Computed values

formula & symmetry & system & experiment & theory & remark & result \\
\hline
hexagonal indium nitride & - & at 3 GPa & InN (P63mc) at ambient pressure: bulk modulus 126 GPa (powder) & PBEsol & - & bulk modulus B0 149 GPa \\
NaRh2AgBi2 & P-3m1 & - & - & phonons alone in PBEsol, at 300 K & - & electron MFP at 300 K 7.1 nm \\
geikielite (magnesium titanate) & - & - & refractive index 2.19 (geikielite (hexagonal), mean index) & HSE06, of the electrons alone, at long wavelengths & - & birefringence 0.233; index of refraction 2.024 \\
sodium thioarsenate & P63mc & - & - & r2SCAN & - & magnetization M 0.00 Bohr magnetons per atom \\
O3SeSr4 & Pm-3m & - & - & PBEsol & - & average ε∞ 4.521; static refractive index n(0) averaged over directions 2.126; extraordinary minus ordinary refractive index 0.000 \\
CsCl-type ruthenium monosilicide & - & - & - & r2SCAN & - & width of the hyperbolic energy window 0.00 eV; C* 3; lightness L* 68; a* (redness/greenness) 1; yellowness (b*) -3; fraction of incident solar radiation absorbed by a flat surface 48 % \\
ClCs2F3Pd & Amm2 & - & - & r2SCAN+rVV10 & - & enthalpy of formation -2.23 eV/atom \\
Cu3Ga & P63/mmc & (0001) facet & - & RPBE & relaxed again to a volume 8% larger than its try's & energy of hydrogen adsorption with the revised Perdew–Burke–Ernzerhof (RPBE) functional -0.09 eV; CH3 adsorption energy (RPBE) 1.36 eV; relative adsorption energy Ead(H) − Ead(CH3) at the RPBE level -1.46 eV \\
4H-silicon carbide & - & +0.8% biaxial strain in the (0001) plane & unstrained SiC (4H, P63mc): static permittivity 9.66 (300 K) & PBE & - & static dielectric constant 10.6 \\
rock-salt BaTe & Fm-3m & -0.75% uniaxial strain along [110] & - & PBEsol & - & Poisson's ratio from the Hill-averaged bulk and shear moduli 0.268; longitudinal sound speed in the polycrystalline material 3.279 km s⁻¹; transverse wave speed cT in a polycrystalline solid 1.847 km s⁻¹; Debye temperature (elastic) 176.2 K \\
Mg3NiSn3Zn & Cm & - & - & r2SCAN & - & width of the hyperbolic energy window 0.00 eV; C* 14; lightness L* 71; a* (redness/greenness) 6; yellowness (b*) -13; minimum ħω_p over polarizations 4.49 eV \\
AgSCN & R3m & - & - & HSE06, on the structure from r2SCAN & - & ion-clamped dielectric constant from the HSE06 hybrid functional 3.16 \\
calcium carbide & I4/mmm & at 10 GPa & - & SCAN & - & CBM effective mass 0.40 m₀ \\
ordered Sc0.5In0.5N & P-3m1 & -2.4% uniaxial strain along [0001] & - & PBE & doubtful & static dielectric constant 44.7 \\
Br2LiO4Sb3 & P1 & - & - & r2SCAN, static, by perturbation theory & - & d_powder(ω = 0) 7.83 pm/V; directional maximum of static d_SHG for like polarizations 14.62 pm/V \\
EuH2S2 & P-3m1 & - & - & r2SCAN+rVV10 & - & magnetization M 1.40 Bohr magnetons per atom \\